Calculated properties

UB2 (P6/mmm) | BEEF-vdW | net moment 0.00 μB per atom
NbMn$_{3}$Rh$_{4}$ (P4/mmm) | r²SCAN | net moment 1.77 μB per atom
cubic perovskite SrFeO3 (Pm-3m), +4.5% uniaxial strain along [001] | WC | net moment 0.69 μB per atom [observed: unstrained SrFeO3 (Pm-3m): saturation moment per atom 0.7 μB (in a saturating field, 4 K, pulsed-field magnetization along [111])]
Co4CuGa5 (P4/mmm) | r²SCAN | net moment 0.20 μB per atom
Ge$_{3}$Sb$_{2}$O$_{9}$ (P6$_{3}$/m) | HSE06+D3 | net moment 0.00 μB per atom
LaPd3Pt2 (Cmmm) | LDA | net moment 0.00 μB per atom
CaIrRhO$_{6}$ (P312) | PBEsol | net moment 0.22 μB per atom
Mg$_{7}$Al$_{16}$SnGe$_{8}$N$_{32}$ (I$\bar{4}$2m) | r2SCANh | net moment 0.00 μB per atom
Ag$_{3}$NpS$_{4}$ (P2/c) | r²SCAN | net moment 0.00 μB per atom
Ba$_{2}$Sr$_{7}$ (P$\bar{3}$1m) | r²SCAN | net moment 0.00 μB per atom
FePd$_{5}$Sb (P4/mmm), -1.5% strain applied along the [110] axis | HSE06 | net moment 0.00 μB per atom
BaMn$_{2}$Sn$_{2}$ (I4/mmm), strained +1.5% in shear between [100] and [001] | r²SCAN | net moment 0.00 μB per atom